DFT results

Calculations on orthorhombic Ti (No. 63) with r2SCAN yield a bare Drude plasma energy of 3.16 eV, a lowest unscreened intraband plasma energy over electric-field directions of 2.98 eV, a ħω of the lowest plasmon of 8.73 eV, a −ε′/ε″ (633 nm) of 0.01, a solar absorptance at zero transmittance of 41 % and a visible transmittance T_vis at a film thickness of 10 nm of 18 %. Measurements on Ti (P63/mmc) find a plasma energy of 2.52 eV (Drude fit by eye to infrared optical constants). Calculations on triclinic CeHf7O16 (No. 1) with r2SCAN yield an average on-site IFC (Ce) of 335 N/m, an average on-site IFC (Hf) of 345 N/m and an average on-site IFC (O) of 215 N/m.